DFT results

Compound; Symmetry; System; Functional; V/N [Å^3/atom]; measured
Bi12HfO20; I23; +1.2% biaxial strain in the (001) plane; PET-OMAD-S (machine-learned potential); 16; -
TiO; P-6m2; -; LDA; 9; TiO (Fm-3m): volume 9.11 Å³/atom (diffraction)
Mn8Co; I4/mmm; -; r2SCAN; 14; -
CaClSTl; #160; -; r2SCAN+rVV10; 27; -
CNbTi; #164; superlattice with 2/2 periodicity; PBEsol+D3(BJ)-ATM; 13; -
CuGe2HfScSe6; #31; -; r2SCAN+D4; 24; -
ordered Hg0.4Zn0.6S0.4Se0.6; #160; -; r2SCAN; 24; -
BaBi2OSe4Sr; #11; -; r2SCAN; 28; -
tetragonal cesium azide; -; -; r2SCANh; 22; -
C10H10O4Se2; #2; -; HSE06+D3; 11; -
chalcopyrite silver aluminum disulfide; -; ε_biax = -2% in the (100) plane; HSE06; 21; unstrained AgAlS2 (I-42d): volume 20.80 Å³/atom (diffraction)
Cu8Ge; I4/mmm; -; PBEsol; 12; -
CdGaNaO4Zn; #82; -; r2SCANh+SOC; 13; -
Ge2Se; #63; -; r2SCAN+D4; 25; -
α-PbO2-type germanium oxide; -; -; LDA; 9; GeO2 (P42/mnm): volume 9.20 Å³/atom (diffraction)
CuGaTe4Zn2; #121; ε_biax = +0.8% in the (100) plane; AM05; 28; -
Mg3O2Sc9; #164; -; r2SCAN; 20; -
AuO8P2Ru; #2; -; r2SCAN; 13; -
Pd2Zn5; #127; -; r2SCAN; 15; -
SrPd4Ga2; P42/mnm; -; r2SCAN; 18; -
NSc3Zr; #194; -; r2SCAN; 19; -
AgCsS3Th; #63; -; r2SCAN+rVV10; 28; -
As3CuLa2Pt4; #115; -; r2SCAN; 19; -
BeHgS3Zn; #44; ε_biax = +1.5% in the (100) plane; PBEsol; 19; -
Na3U2PuS6; C2/m; -; r2SCAN; 24; -
B3N5Sc2; #44; -; MACE-MPA-0 (machine-learned potential); 8; -
BMg2Ni6; #225; -; r2SCAN; 11; -
AgCdCuSe4Si; #82; -; r2SCAN; 24; -
CrS4Sb; #12; -; r2SCAN+rVV10; 21; -
In5P3As2; C2; -; PBEsol; 26; -
copper iron selenide; #122; -; r2SCAN; 21; CuFeSe2 (P-42c): volume 21.12 Å³/atom (diffraction)
platinum trifluoride; #167; -; PET-OMat-S (machine-learned potential); 14; -